Computed values

PBEsol gives Cd₂Ga₂O₅ [R3m, #160] (remark: without LO-TO splitting) a top optical phonon of 575 cm-1.
vdW-DF2 predicts that strontium dioxide [Immm, #71] (on the lattice of CaO2) (remark: without LO-TO splitting) has a top optical phonon of 840 cm-1. In the lab, unstrained SrO2 (I4/mmm) shows a highest zone-centre phonon of 865 cm⁻¹ (powder, Raman).
r2SCAN predicts that Mn₂CoZn [P4mm, #99] (+0.75% biaxial strain in the (100) plane) (remark: without LO-TO splitting) has a top optical phonon of 254 cm-1.
PBEsol gives barium sulphate [Cmcm, #63] (remark: without LO-TO splitting) a top optical phonon of 1101 cm-1. Experimentally, BaSO4 (Pnma) has a highest zone-centre phonon of 1166 cm⁻¹ (295 K, Raman spectroscopy).